DFT results

When ScNi₂Ga₃ (P6/mmm) is calculated with r2SCAN, the energy above hull (E_hull) is 67 meV per atom, the cohesive energy (E_coh) is 4.17 eV per atom, the total density of states (TDOS) at EF is 0.41 per eV per atom, the bare electronic specific heat coefficient γ is 5.76 mJ/(mol K²) and the volumetric mass density is 7.08 g cm⁻³.
When CuTe (P-3m1) is calculated with r2SCAN+rVV10, the energy above hull (E_hull) is 8 meV per atom, the cohesive energy (E_coh) is 3.38 eV per atom, the total density of states (TDOS) at EF is 0.52 per eV per atom, the bare electronic specific heat coefficient γ is 2.48 mJ/(mol K²), the volumetric mass density is 6.76 g cm⁻³ and the formation energy per atom including spin-orbit coupling is -0.061 eV per atom. Experiment gives CuTe (Pmmn) a cohesive energy of 578 kJ/mol, or 3 eV per atom (heats of formation) and a formation enthalpy of -23.6 kJ/mol (powder, 298 K, emf). Experiment gives CuTe (orthorhombic, Pmmn) a density of 7.09 g/cm³ (298 K).
When Pd₅AuGa₆ (Cmmm) is calculated with r2SCAN, the energy above hull (E_hull) is 115 meV per atom, the cohesive energy (E_coh) is 3.88 eV per atom, the total density of states (TDOS) at EF is 0.29 per eV per atom, the bare electronic specific heat coefficient γ is 8.3 mJ/(mol K²), the volumetric mass density is 10.64 g cm⁻³ and the formation energy per atom including spin-orbit coupling is -0.467 eV per atom.
When Ca₂AlGe₃ (Pnma) is calculated with r2SCAN, the energy above hull (E_hull) is 21 meV per atom, the cohesive energy (E_coh) is 3.80 eV per atom, the total density of states (TDOS) at EF is 0.18 per eV per atom, the bare electronic specific heat coefficient γ is 2.58 mJ/(mol K²) and the volumetric mass density is 3.94 g cm⁻³.
We ran r2SCAN on Ca₂Pt₄InSi₃ (P-4m2) and found that its energy above hull (E_hull) is 52 meV per atom, its cohesive energy (E_coh) is 5.26 eV per atom, its total density of states (TDOS) at EF is 0.44 per eV per atom, its bare electronic specific heat coefficient γ is 10.4 mJ/(mol K²), its volumetric mass density is 9.53 g cm⁻³ and its formation energy per atom including spin-orbit coupling is -0.914 eV per atom.
We ran r2SCAN on Sc2GaAl (P4/mmm) and found that its energy above hull (E_hull) is 55 meV per atom, its cohesive energy (E_coh) is 4.17 eV per atom, its total density of states (TDOS) at EF is 0.39 per eV per atom, its bare electronic specific heat coefficient γ is 3.72 mJ/(mol K²) and its volumetric mass density is 4.10 g cm⁻³.
We ran r2SCAN on YPd2AgGa2 (P-3m1) and found that its energy above hull (E_hull) is 52 meV per atom, its cohesive energy (E_coh) is 4.14 eV per atom, its total density of states (TDOS) at EF is 0.42 per eV per atom, its bare electronic specific heat coefficient γ is 5.94 mJ/(mol K²) and its volumetric mass density is 8.50 g cm⁻³.
We ran r2SCAN on TiVAl6 (P4/mmm) and found that its energy above hull (E_hull) is 74 meV per atom, its cohesive energy (E_coh) is 4.18 eV per atom, its total density of states (TDOS) at EF is 0.43 per eV per atom, its bare electronic specific heat coefficient γ is 8.00 mJ/(mol K²) and its volumetric mass density is 3.55 g cm⁻³.
We ran r2SCAN on NbW3Be8 (P3m1) and found that its energy above hull (E_hull) is 6 meV per atom, its cohesive energy (E_coh) is 5.35 eV per atom, its total density of states (TDOS) at EF is 0.27 per eV per atom, its bare electronic specific heat coefficient γ is 7.6 mJ/(mol K²), its volumetric mass density is 9.28 g cm⁻³ and its formation energy per atom including spin-orbit coupling is -0.287 eV per atom.
We ran r2SCAN+rVV10 on CrZrTe4 (P2/m) and found that its energy above hull (E_hull) is 51 meV per atom, its cohesive energy (E_coh) is 3.97 eV per atom, its total density of states (TDOS) at EF is 0.38 per eV per atom, its bare electronic specific heat coefficient γ is 5.40 mJ/(mol K²), its volumetric mass density is 6.33 g cm⁻³ and its formation energy per atom including spin-orbit coupling is -0.682 eV per atom.
We ran r2SCAN on Ag3Au2Zn3 (Pmmm) and found that its energy above hull (E_hull) is 26 meV per atom, its cohesive energy (E_coh) is 2.60 eV per atom, its total density of states (TDOS) at EF is 0.25 per eV per atom, its bare electronic specific heat coefficient γ is 4.80 mJ/(mol K²), its volumetric mass density is 11.82 g cm⁻³ and its formation energy per atom including spin-orbit coupling is -0.121 eV per atom.
We ran r2SCAN+rVV10 on PdPtTe₄ (P2/m) and found that its energy above hull (E_hull) is 1 meV per atom, its cohesive energy (E_coh) is 3.82 eV per atom, its total density of states (TDOS) at EF is 0.46 per eV per atom, its bare electronic specific heat coefficient γ is 6.48 mJ/(mol K²), its volumetric mass density is 9.10 g cm⁻³ and its formation energy per atom including spin-orbit coupling is -0.371 eV per atom.
We ran r2SCAN on BaSrHg₂Pb₂ (P3m1) and found that its energy above hull (E_hull) is 0.0 meV per atom, its cohesive energy (E_coh) is 2.35 eV per atom, its total density of states (TDOS) at EF is 0.10 per eV per atom, its bare electronic specific heat coefficient γ is 1.38 mJ/(mol K²), its volumetric mass density is 8.93 g cm⁻³ and its formation energy per atom including spin-orbit coupling is -0.667 eV per atom.
When Mn₃I₇Br (P3m1) is calculated with r2SCAN+U+rVV10, the energy above hull (E_hull) is 96 meV per atom, the total density of states (TDOS) at EF is 0.78 per eV per atom, the bare electronic specific heat coefficient γ is 20.1 mJ/(mol K²), the volumetric mass density is 5.13 g cm⁻³ and the formation energy per atom including spin-orbit coupling is -0.657 eV per atom.
When Ru₂NbIn (Fm-3m) is calculated with r2SCAN, the energy above hull (E_hull) is 0.0 meV per atom, the cohesive energy (E_coh) is 5.72 eV per atom, the total density of states (TDOS) at EF is 0.04 per eV per atom, the bare electronic specific heat coefficient γ is 0.40 mJ/(mol K²) and the volumetric mass density is 10.68 g cm⁻³.
When SnSbSe₂ (P2₁/m) is calculated with r2SCAN+rVV10, the energy above hull (E_hull) is 90 meV per atom, the cohesive energy (E_coh) is 3.19 eV per atom, the total density of states (TDOS) at EF is 0.18 per eV per atom, the bare electronic specific heat coefficient γ is 1.72 mJ/(mol K²), the volumetric mass density is 5.88 g cm⁻³ and the formation energy per atom including spin-orbit coupling is -0.264 eV per atom.
We ran r2SCAN+rVV10 on CuAuTe₂ (I-42d) and found that its energy above hull (E_hull) is 96 meV per atom, its cohesive energy (E_coh) is 3.22 eV per atom, its total density of states (TDOS) at EF is 0.67 per eV per atom, its bare electronic specific heat coefficient γ is 6.28 mJ/(mol K²), its volumetric mass density is 8.01 g cm⁻³ and its formation energy per atom including spin-orbit coupling is 0.020 eV per atom.
When bcc Cr is calculated with r2SCAN, the energy above hull (E_hull) is 0.0 meV per atom, the cohesive energy (E_coh) is 3.49 eV per atom, the total density of states (TDOS) at EF is 0.10 per eV per atom, the bare electronic specific heat coefficient γ is 0.24 mJ/(mol K²) and the volumetric mass density is 6.65 g cm⁻³. Measurements on Cr (Im-3m) find a cohesive energy of 95 kcal/mol (298 K), a Sommerfeld coefficient of 1.4 mJ/(mol K²) (bcc) and a density of 7.2 g/cm³ (bcc).
We ran r2SCAN on HfZnIn (P6₃/mmc) and found that its energy above hull (E_hull) is 50 meV per atom, its cohesive energy (E_coh) is 3.63 eV per atom, its total density of states (TDOS) at EF is 0.31 per eV per atom, its bare electronic specific heat coefficient γ is 2.19 mJ/(mol K²), its volumetric mass density is 10.47 g cm⁻³ and its formation energy per atom including spin-orbit coupling is -0.223 eV per atom.
We ran r2SCAN on HfTi₂Pd₉ (P4/mmm) and found that its energy above hull (E_hull) is 12 meV per atom, its cohesive energy (E_coh) is 5.11 eV per atom, its total density of states (TDOS) at EF is 0.28 per eV per atom, its bare electronic specific heat coefficient γ is 7.9 mJ/(mol K²), its volumetric mass density is 11.29 g cm⁻³ and its formation energy per atom including spin-orbit coupling is -0.719 eV per atom.
When SrZn (R-3m) is calculated with r2SCAN+rVV10, the energy above hull (E_hull) is 0.0 meV per atom, the cohesive energy (E_coh) is 2.01 eV per atom, the total density of states (TDOS) at EF is 0.84 per eV per atom, the bare electronic specific heat coefficient γ is 3.96 mJ/(mol K²) and the volumetric mass density is 3.75 g cm⁻³.
We ran r2SCAN on RhSnIrO₆ (P4₂nm) and found that its energy above hull (E_hull) is 69 meV per atom, its cohesive energy (E_coh) is 4.86 eV per atom, its total density of states (TDOS) at EF is 0.15 per eV per atom, its bare electronic specific heat coefficient γ is 3.24 mJ/(mol K²), its volumetric mass density is 8.47 g cm⁻³ and its formation energy per atom including spin-orbit coupling is -1.220 eV per atom.
When TiNb4Tc5 (P4/mmm) is calculated with r2SCAN, the energy above hull (E_hull) is 8 meV per atom, the cohesive energy (E_coh) is 6.64 eV per atom, the total density of states (TDOS) at EF is 0.29 per eV per atom, the bare electronic specific heat coefficient γ is 6.7 mJ/(mol K²) and the volumetric mass density is 9.57 g cm⁻³.
When Cs₂As₂H₅ (Cc) is calculated with r2SCAN, the energy above hull (E_hull) is 96 meV per atom, the cohesive energy (E_coh) is 2.28 eV per atom, the total density of states (TDOS) at EF is 0.00 per eV per atom, the bare electronic specific heat coefficient γ is 0.00 mJ/(mol K²) and the volumetric mass density is 3.41 g cm⁻³.
We ran r2SCAN on Hf2AuC (R-3m) and found that its energy above hull (E_hull) is 51 meV per atom, its cohesive energy (E_coh) is 6.73 eV per atom, its total density of states (TDOS) at EF is 0.47 per eV per atom, its bare electronic specific heat coefficient γ is 4.44 mJ/(mol K²), its volumetric mass density is 14.3 g cm⁻³ and its formation energy per atom including spin-orbit coupling is -0.804 eV per atom.
We ran r2SCAN on TiRu₃P₂ (Pmc2₁) and found that its energy above hull (E_hull) is 0.0 meV per atom, its cohesive energy (E_coh) is 5.89 eV per atom, its total density of states (TDOS) at EF is 0.27 per eV per atom, its bare electronic specific heat coefficient γ is 3.90 mJ/(mol K²) and its volumetric mass density is 8.54 g cm⁻³.
We ran r2SCAN on Sr2Pd4AlSn3 (P-4m2) and found that its energy above hull (E_hull) is 55 meV per atom, its cohesive energy (E_coh) is 4.08 eV per atom, its total density of states (TDOS) at EF is 0.53 per eV per atom, its bare electronic specific heat coefficient γ is 12.5 mJ/(mol K²), its volumetric mass density is 7.27 g cm⁻³ and its formation energy per atom including spin-orbit coupling is -0.743 eV per atom.
When Sc₄MgIr₃ (R-3m) is calculated with r2SCAN, the energy above hull (E_hull) is 0.0 meV per atom, the cohesive energy (E_coh) is 5.81 eV per atom, the total density of states (TDOS) at EF is 0.32 per eV per atom, the bare electronic specific heat coefficient γ is 5.92 mJ/(mol K²), the volumetric mass density is 9.29 g cm⁻³ and the formation energy per atom including spin-orbit coupling is -0.896 eV per atom.
When Sc2HfCo2 (C2/c) is calculated with r2SCAN, the energy above hull (E_hull) is 168 meV per atom, the cohesive energy (E_coh) is 4.92 eV per atom, the total density of states (TDOS) at EF is 0.74 per eV per atom, the bare electronic specific heat coefficient γ is 8.70 mJ/(mol K²), the volumetric mass density is 7.33 g cm⁻³ and the formation energy per atom including spin-orbit coupling is -0.146 eV per atom.
We ran r2SCAN+rVV10 on La2Fe3 (P-3m1) and found that its energy above hull (E_hull) is 162 meV per atom, its cohesive energy (E_coh) is 4.48 eV per atom, its total density of states (TDOS) at EF is 0.93 per eV per atom, its bare electronic specific heat coefficient γ is 10.95 mJ/(mol K²) and its volumetric mass density is 6.48 g cm⁻³.
When LiTl2Os3O12 (R-3m) is calculated with r2SCAN, the energy above hull (E_hull) is 58 meV per atom, the cohesive energy (E_coh) is 4.67 eV per atom, the total density of states (TDOS) at EF is 0.13 per eV per atom, the bare electronic specific heat coefficient γ is 5.6 mJ/(mol K²), the volumetric mass density is 7.49 g cm⁻³ and the formation energy per atom including spin-orbit coupling is -1.083 eV per atom.
We ran r2SCAN on Ag2MnS3 (Cc) and found that its energy above hull (E_hull) is 99 meV per atom, its cohesive energy (E_coh) is 3.33 eV per atom, its total density of states (TDOS) at EF is 0.39 per eV per atom, its bare electronic specific heat coefficient γ is 5.52 mJ/(mol K²) and its volumetric mass density is 4.69 g cm⁻³.